- C32H26CoF6N4O6 (No. 2): r2SCAN+rVV10 electron effective mass m_n* (density of states) 2.6 m0, conduction band effective density of states N_c at 300 K 1e+20 cm⁻³, ΔE to next CB (same spin) 0.15 eV, energy separation to the opposite-spin conduction band minimum 0.06 eV, m_h* 20 m0, hole density-of-states effective mass 5.2 m0
- ZB indium(III) phosphide, Mo_In, 1 out of 16: r2SCAN (remark: doubtful: the run may have ended in a false, metastable or unconverged electronic or spin state) ΔE_sub 2.09 eV
- amorphous As32Se39Te29: r2SCAN+rVV10 (remark: a learned potential made the glass) optical relative permittivity ε_opt 11.4, static dielectric constant (electronic + ionic) 18.6
- tetragonal CsPb2Br5: optB88-vdW K_0 19 GPa [lab value: bulk modulus = 11.5 GPa (tetragonal layered, high-pressure diffraction)]
- Al1 B2 P2 Sb1 (No. 156): PBEsol (remark: doubtful: the gap is so narrow that the bands may be inverted) electron band mass 0.36 m0
- Fe3 Mg1 P4 Ru3 (No. 187): r2SCAN + SOC Fe orbital magnetic moment (spin quantization axis along c) 0.050 Bohr magnetons
- CuNi2IrO6 (R3): r2SCAN+U elastic modulus c11 294 GPa, elastic modulus c12 151 GPa, elastic modulus c13 131 GPa, elastic modulus c33 260 GPa, elastic modulus c44 75.7 GPa, elastic modulus c14 10.1 GPa
- Mg3CuGa3 (C2/m): r2SCAN root-mean-square Fermi speed ⟨v_F²⟩^(1/2) 8.43 10⁵ m/s, plasma frequency ω_p along a 4.76 eV, b-axis plasma frequency 6.49 eV, ω_p,c 5.38 eV
- (210) Mg5 S1 Te4 surface (No. 82): r2SCAN+rVV10 surface energy 0.51 J/m²
- BaSnSi3O9 (P-6c2), Ba vacancy: r2SCAN with HSE06 band edges (remark: further charges may be stable) E(-/2-) - E_VBM 2.01 eV, E_CBM - E(-/2-) 3.79 eV
- Ba3SiS4O (R3m): LDA V/N 26.3 Å³ per atom
- amorphous Si86Al14 oxynitride with 84% N: r2SCAN+rVV10 (remark: a learned potential made the glass) ρ 3.006 g cm⁻³, elastic modulus (E) 232.834 GPa, avg. CN of cations 4.051, mean bond length 1.753 Å, formation energy E_f -1.354 eV per atom
- CaHfSe3 (Pnma): r2SCANh formation energy from the elements -1.84 eV per atom
- WAlSi (I4mm): r2SCAN real part of the relative permittivity at 633 nm 6.9, imaginary permittivity ε″ at 633 nm 10
- Sn1 Sr1 Te2 Y2 (No. 164): the RPA on formation and cohesion (on r2SCAN's orbitals) (remark: from white Sn) ΔE_f^RPA -1.50 eV per atom
- Hf1 Zn2 (No. 189): r2SCAN Hf 5d PDOS per atom integrated over occupied states 3.6, occupied Hf 5d band centre relative to E_F -2.10 eV, Zn 3d PDOS per atom integrated over occupied states 9.9, occupied Zn 3d band centre relative to E_F -7.59 eV
- Hf2 Ir3 Y1 (No. 123): r2SCAN electric field gradient (EFG) V_zz at yttrium nuclei -8.45 ×10²¹ V/m², (V_xx − V_yy)/V_zz at the Y site 0.00, (V_xx − V_yy)/V_zz at the Hf site 0.00
- Ba1 S1 Sr1 Te1 (No. 160): r2SCAN+rVV10 electron effective mass m_n* (density of states) 1.0 m0, conduction band effective density of states N_c at 300 K 2.6e+19 cm⁻³, splitting between the lowest and second-lowest conduction bands 2.53 eV, m_h* 0.80 m0, hole density-of-states effective mass 1.3 m0, effective valence band density of states (300 K) 3.9e+19 cm⁻³
- (001) Al1 N3 Sr3 surface (No. 14), terminated by Sr over N: r2SCAN surface energy 0.93 J/m²
- Al1 Li1 Se1 Te1 (No. 9): r2SCAN+rVV10 Al–Se nearest-neighbor distance 2.40 Å, Li–Se nearest-neighbor distance 2.55 Å, Al–Te nearest-neighbor distance 2.61 Å
- Cl1 Ir1 Te2 (No. 160): HSE06 theoretical energy gap 1.06 eV
- Al1 Cr2 In1 O6 (No. 146): r2SCAN+U rms atomic displacement of indium per Cartesian direction at 298 K 0.059 Å, rms atomic displacement of aluminum per Cartesian direction at 298 K 0.058 Å, rms atomic displacement of chromium per Cartesian direction at 298 K 0.052 Å, rms atomic displacement of oxygen per Cartesian direction at 298 K 0.064 Å
- Ba1 O6 Te2 (No. 63), conduction-band electrons: r2SCAN + SOC maximum power factor divided by relaxation time at 300 K 5.0 ×10¹⁰ W/(m K² s), maximum power factor divided by relaxation time at 600 K 14 ×10¹⁰ W/(m K² s), maximum power factor divided by relaxation time at 900 K 23 ×10¹⁰ W/(m K² s)
- Ag1 P3 S6 (No. 13): r2SCAN mass density 2.81 g cm⁻³, energy relative to competing phases 51 meV/atom, cohesive energy (E_coh) 3.26 eV per atom
- Cu6 In1 Mg1 (No. 187): PBEsol ρ(300 K) 5.9 uOhm cm
- Br1 Ca2 F3 (No. 224): r2SCAN+D3(BJ)-ATM average electronic part of the relative permittivity 2.530, long-wavelength refractive index n_∞ averaged over polarisation directions 1.591, birefringence n_∥ − n_⊥ relative to the optic axis 0.000
- C20H14F4I2N4O2 (No. 2): r2SCAN+rVV10 elastic modulus c24 -1.4 GPa, elastic modulus c25 0.6 GPa, elastic modulus c26 -0.2 GPa, elastic modulus c34 -4.8 GPa, elastic modulus c35 -14.1 GPa, elastic modulus c36 4.8 GPa
- rhombohedral aluminium carbide (No. 166), p-type conduction: r2SCAN + SOC maximum power factor divided by relaxation time at 300 K 16 ×10¹⁰ W/(m K² s), maximum power factor divided by relaxation time at 600 K 34 ×10¹⁰ W/(m K² s), maximum power factor divided by relaxation time at 900 K 51 ×10¹⁰ W/(m K² s)
- Ir2Ge3 (R-3c), (11-23) surface: r2SCAN work function φ 4.66 eV
- As2 Ca1 Cu2 Sr1 (No. 164): PBEsol C33 84.91 GPa, C44 39.74 GPa, Poisson's ratio from the Hill-averaged bulk and shear moduli 0.221, isotropic aggregate V_P 4.870 km s⁻¹, polycrystalline transverse sound velocity 2.915 km s⁻¹, Debye temperature Θ_D from the average sound velocity 351.3 K
- Sb2S3(100) [Pnma]/BP(110) [F-43m] heterojunction: r2SCAN+rVV10 with HSE06 band edges band offset VBM(Sb2S3) − VBM(BP) -0.03 eV, band offset CBM(Sb2S3) − CBM(BP) -0.19 eV
- La1 Sr1 Te2 (No. 164): r2SCAN+rVV10 formation energy from the elements -1.93 eV per atom